Simulation summary

Ba2MnNbO6 [I4/mmm, tetragonal] / r2SCAN+U / formation energy -3.01 eV/atom
MnRuIrAl [F-43m, cubic] / DFT-r2SCAN / log moment slope with log volume 0.74 / hydrostatic bulk modulus 230 GPa
Rb2BaCdSb2 [Pmc21, orthorhombic] / r2SCAN+rVV10 shifted to the HSE06 gap / refractive index at long wavelengths 3.08 / electronic permittivity 9.50 / refractive index at 589 nm 3.85 / birefringence at long wavelengths 0.186 / birefringence at 589 nm 0.700 / onset of direct absorption at 1 per μm 0.83 eV
Ca3PtCu [Pmmn] / DFT-r2SCAN / reflectance (450 nm) 39 % / reflectance (550 nm) 56 % / reflectance (633 nm) 62 % / reflectance (650 nm) 63 %
FeSe4 [C2/m, monoclinic] / PBEsol+DMFT / largest lasting moment of a d shell in the paramagnet 0.265 μB / largest instantaneous moment of a d shell 1.552 μB / mass enhancement of the quasiparticles 1.303
LiTaOsSn [F-43m, cubic] / r2SCAN+rVV10 / net magnetic moment 0.00 μB/atom
ordered Cs0.5Rb1.5CuAs [Pm, monoclinic], neutral Cs antisite on the Rb site (Cs_Rb) (next to 4 As, 2 Cs, 4 Cu and 4 Rb), 32-site supercell / TPSSh / calculated widest gap near the Fermi level 1.586 eV / calculated gap between filled and empty levels 1.586 eV
tetragonal MnGa(001)/tetragonal Pb2ZrTiO6(100) [perovskite (110)] stack / r2SCAN+rVV10 / shortest distance across 1.91 Å
Rb2PaBr4Cl2 [C2/m] / r2SCAN+rVV10 / quadrupole coupling size (Br) 47.5 MHz / highest NQR line (Br) 25.3 MHz / field gradient Vzz (Cl) 2.78 ×10²¹ V/m² / field gradient's asymmetry (Cl) 0.96 / quadrupole coupling size (Cl) 5.49 MHz / highest NQR line (Cl) 3.14 MHz
La6Ru2Ga [C2/m, monoclinic] / DFT-r2SCAN / mean Bader charge (La) 0.83 e / mean Bader charge (Ru) -1.60 e / mean Bader charge (Ga) -1.74 e
C14H18Co2N2O14 [P-1, triclinic] / r2SCAN+U+rVV10 / electrons per atom (filled shells, C 2p) 2.4 / band centre from the valence band top (filled shells, C 2p) -5.33 eV / electrons per atom (filled shells, O 2p) 4.9 / band centre from the valence band top (filled shells, O 2p) -3.88 eV
ordered Mg0.25Zn0.75CO3 [R-3, rhombohedral] / DFT-r2SCAN / mean Bader charge (Mg) 1.78 e / mean Bader charge (Zn) 1.45 e / mean Bader charge (C) 2.38 e / mean Bader charge (O) -1.31 e
C10H12O8 [P-1, triclinic], 3 GPa / r2SCAN+D3(BJ) (remark: without LO-TO splitting) / highest zone-center phonon frequency 3244 cm-1
Na5Nd4Si4O16F [I-4, tetragonal], Zr substitutional on Nd (Zr_Nd) / DFT-HSE06 (remark: 4f levels left out) / transition level above valence band (+1/0) 5.22 eV / transition level below conduction band (+1/0) 1.10 eV
Zn16Hf7OsO32 [C2/m, monoclinic] / r2SCANh (remark: the magnetic order is undecided) / largest atomic moment 1.04 μB / magnetisation 0.03 T
SrAgAs [P63/mmc] / DFT-r2SCAN / rms displacement at 298 K (Sr, c) 0.099 Å / rms displacement at 298 K (Sr, perpendicular to c) 0.106 Å / rms displacement at 298 K (Ag, c) 0.131 Å / rms displacement at 298 K (Ag, perpendicular to c) 0.101 Å / rms displacement at 298 K (As, c) 0.128 Å / rms displacement at 298 K (As, perpendicular to c) 0.086 Å
Ba2Sn3S8 [C2/m, monoclinic] / r2SCAN+rVV10 / mean Bader basin volume (Ba) 28.8 Å³ / mean Bader basin volume (Sn) 14.8 Å³ / mean Bader basin volume (S) 31.7 Å³
GdNiAl2 [Cmcm, orthorhombic], (001) slab, outermost layer Al, subsurface GdNi / DFT-r2SCAN / moment within spheres of topmost atoms (Gd) 7.19 μB
RhS2Br12 [R-3m] / r2SCAN+rVV10 / width of hyperbolic range 0.00 eV / mean interband ε2 from 800 to 2500 nm 2.1
Al4SnSe7 [Pc, monoclinic], missing Se atom (v_Se), position 2a, x/a = 0.37, y/b = 0.42, z/c = 0.69 / r2SCAN+rVV10 with HSE06 band edges / zero phonon line (electron capture at charge +2) 2.13 eV / relaxation energy (electron capture at charge +2) 1.39 eV / mean phonon energy (electron capture at charge +2) 10 meV / lower bound on the Huang Rhys factor (electron capture at charge +2) 133.3 / classical barrier to nonradiative capture (electron capture at charge +2) 0.10 eV / emission peak if radiative (electron capture at charge +2) 0.74 eV
BaCu2In [P63/mmc, hexagonal] / DFT-r2SCAN / daylight through a 10 nm film 46 % / width of hyperbolic range 0.00 eV / mean interband ε2 from 800 to 2500 nm 21
HfZrMoCu [P4mm, tetragonal] / DFT-PBEsol / calculated band gap 0.00 eV
calcium ruthenium trioxide [P6322, hexagonal] / DFT-HSE06 / calculated band gap 0.94 eV; vs expt.: CaRuO3 (Pnma): band gap 0 eV (a metal, no gap)
Al7BN8 [Cm, monoclinic], Hf substitutional on Al (Hf_Al), Wyckoff site 4b, x = 0.34, y = 0.24, z = 0.17 / r2SCAN with HSE06 band edges / transition level above valence band (+1/0) 3.86 eV / transition level below conduction band (+1/0) 1.22 eV / transition level above valence band (0/-1) 4.28 eV / transition level below conduction band (0/-1) 0.81 eV